Computed values

According to PBEsol, rhombohedral magnesium chromium oxide (Mg3CrO6) (R3) (remark: doubtful) has an electron effective mass of 2.42 m₀. At the r2SCAN level, orthorhombic ordered Cd0.5Zn0.5O (Pna2_1) (remark: without LO-TO splitting) shows a highest Γ-point phonon frequency of 536 cm-1. At the r2SCAN level, tetragonal Ba2Cu2AsSbF2 (P4mm) (-2.4% biaxial strain in the (001) plane) shows an atomic volume of 21.3 Å³/atom. According to r2SCAN, orthorhombic ZrSnGe2O8 (Imm2) has a calculated density of 6.115 g/cc, a nearest-neighbor distance averaged over all atoms of 1.908 Å, a lattice parameter a of 6.502 Å, a b-axis lattice constant of 6.579 Å, a lattice constant c of 6.135 Å and a mean distance d_avg of the 6 nearest atoms from the Zr site of 2.074 Å. According to r2SCAN with spin–orbit coupling, rhombohedral strontium zirconium oxide (SrZrO3) (R-3c) has a valence-band spin splitting of 0.00 meV, a spin-splitting parameter α of the valence band of 0.00 eV Å, a magnitude of the conduction-band spin splitting of 0.00 meV and a CB spin-splitting coefficient α of 0.00 eV Å. According to r2SCAN+U+rVV10 shifted to the HSE06 gap, rhombohedral potassium thallium manganese bromide (K3Tl3MnBr8) (R-3m) has a static index of refraction (electronic only) of 1.84, an electronic dielectric constant of 3.40, a RI at 589 nm of 1.90, a long-wavelength birefringence of 0.051, a 589 nm birefringence of 0.061 and an Abbe value of 22. In experiments on unstrained CdS (F-43m), the volume is 24.81 Å³/atom (diffraction). At the HISS level, rock-salt CdS (Fm-3m) (+0.5% biaxial strain in the (110) plane) shows an atomic volume of 20.2 Å³/atom. At the HSE06 with spin–orbit coupling level, Sr3Al2As4 (C2/c) shows a thermopower S (undoped, T = 900 K) of 271 uV/K. At the r2SCAN+rVV10 level, tetragonal C7H8N2 (I-4) shows an average Bader charge of C of 0.14 e, an average Bader charge of H of 0.20 e and an average Bader charge of N of -1.31 e. According to r2SCAN, CaYPd4Si2P2 (P4mm) has a lattice parameter a of 4.104 Å, a lattice constant c of 9.976 Å, a calculated density of 6.648 g/cc, a nearest-neighbor distance averaged over all atoms of 2.484 Å, a shortest Ca nearest-neighbour distance of 3.079 Å and a first-shell Ca bond distance (max.) of 3.257 Å. According to r2SCAN+rVV10 with HSE06 band edges, Cmcm YSi(010) on P63/mmc LaSeF(10-12) (remark: this method failed a lab check: a barrier's change between two metals on one substrate) has a Schottky barrier height for electrons of -0.05 eV and a Schottky barrier height for holes of 2.50 eV. According to r2SCAN, Fe2Ga3Al5 (Cm) has a formation energy ΔEcp relative to the most competing phases of 48 meV atom⁻¹ and a cohesive energy per atom of 3.70 eV per atom. According to r2SCAN, monoclinic PbMg(SO4)2 (C2/m) has an average Bader charge of Pb of 1.60 e, an average Bader charge of Mg of 1.79 e, an average Bader charge of S of 4.11 e and an average Bader charge of O of -1.45 e. According to r2SCAN with HSE06 band edges, a native vanadium interstitial in pucherite (BiVO4) (remark: further charges may be stable) has a (+2/+1) level relative to the valence band maximum of 2.90 eV. At the r2SCAN level, orthorhombic Y4C2Te (Cmcm) shows a number of electrons in occupied 4d states per Y atom of 2.0, a number of electrons in occupied 2p states per C atom of 3.4, a normalized first moment of the occupied C 2p projected density of states about EF of -1.88 eV, a number of electrons in occupied 5s states per Te atom of 1.6, a normalized first moment of the occupied Te 5s projected density of states about EF of -12.73 eV and a number of electrons in occupied 5p states per Te atom of 4.5. At the r2SCAN+D3 level, amorphous As41Ga9Si8Te42 (remark: a learned potential made the glass) shows an energy of formation of 0.009 eV per atom. According to B1WC, Al3P2As (Imm2) (+1.5% biaxial strain in the (100) plane, other dimensions held) has a theoretical min. direct gap of 2.311 eV. According to r2SCAN, SrCa6 (R-3) has a cohesive energy per atom of 2.02 eV per atom and a calculated density of 1.74 g/cc. According to HISS, the (10-10) surface plane of rhombohedral ordered K2.5Li0.5Sb (R-3m) (8.6 Å film) (remark: doubtful: it includes the strain energy of another functional's geometry) has a surface energy of 0.35 J m⁻². At the HSE06 level, rhombohedral silver gold indium bromide (Ag2AuInBr6) (R3) shows a theoretical direct gap Eg^dir of 2.20 eV, a bandgap calculated with spin–orbit coupling (SOC) of 2.05 eV and a theoretical SOC-corrected minimum direct gap of 2.13 eV. According to r2SCAN, tetragonal intermetallic TiNbPdCu (P4mm) has a Fermi-level density of states of 0.63 per eV per atom. According to RS-DDH+SOC, tetragonal ordered Mg0.2Zn0.8Se (I-4m2) (on the lattice of MgZn4S5) has a theoretical min. direct gap of 3.263 eV. At the r2SCAN level, monoclinic intermetallic MnAg2Au8 (C2/m) shows a (ρλ)_max (worst transport axis) of 12.9 ×10⁻¹⁶ Ω m² and a current spin polarisation P of 33 %. According to TPSS, cubic titanium iridium boride (Ti2Ir6B) (Fm-3m) has an electronic DOS in a window of about ±0.2 eV centered on the Fermi energy of 0.362 states/eV per atom.